Re3BC [P63mc] by r²SCAN -> ρ_calc 17.35 g/cm³, energy relative to the most stable decomposition products 34 meV/atom, cohesive energy 7.45 eV per atom, DOS(E_F) 0.29 per eV per atom
Be₂Cu₂Co [P4/mmm] by r²SCAN -> ΔH_f -0.16 eV per atom
InScN₂ [R3m] by PBEsol -> ΔH_f -0.88 eV per atom
NbTaLi₂O₆ [R3̄], (0001) plane strained biaxially by +1.2% by PET-OMAD-S (machine-learned potential) -> E_strained − E_unstrained 1.945 meV/atom, average in-plane stress (tensile positive) 2.520 GPa
NiRhO₅As [C2/c] by r2SCAN+U -> ρ_calc 5.57 g/cm³
antiperovskite La3AlN [Pm-3m] by PBEsol -> density of states N(E) averaged over approximately E_F ± 0.2 eV 0.515 states/eV per atom
zinc-blende BN, (110) plane strained biaxially by -2% by PET-MAD-S 1.6 (machine-learned potential) -> average κ_L at 300 K 979.0 W/m-K, κ_l,avg (300 K, no isotope scattering) 1911 W/m-K; vs observed: unstrained BN (cubic, F-43m): thermal conductivity = 740 W/(m K) (296 K)
KFeF4 [Cmcm] by r2SCAN+U fit to orders, Monte Carlo -> T_N from exchange constants fitted to spin-configuration energies 153 K; vs observed: Néel temperature = 137 K
AgKI₂ [Cmc2₁], gap: HSE06, wavelength: 589, thickness: 500 by r2SCAN+rVV10 with independent particles and HSE06's gap, at long wavelengths -> long-wavelength refractive index (IPA) 1.98, zero-frequency birefringence at the independent-particle level 0.025
beta-VO₅P by HSE06 -> ΔH_f -2.33 eV per atom; vs observed: VO5P (phase not stated): formation enthalpy = -1658.5 kJ/mol (298 K)
Pb solute in Ag under −1.5 GPa at T = 500 °C by LDA (remark: positive pressure is hydrostatic tension) -> energy barrier for exchange 0.391 eV, jump attempt frequency 1.74 THz, solute tracer diffusion activation energy 1.66 eV, log base 10 of the solute diffusivity in square centimeters per second -12.89
Rb₃BP₂ [C2/c] by r2SCAN+rVV10 -> mean atomic volume 31.8 Å^3/atom; vs observed: volume = 32.33 Å³/atom (diffraction)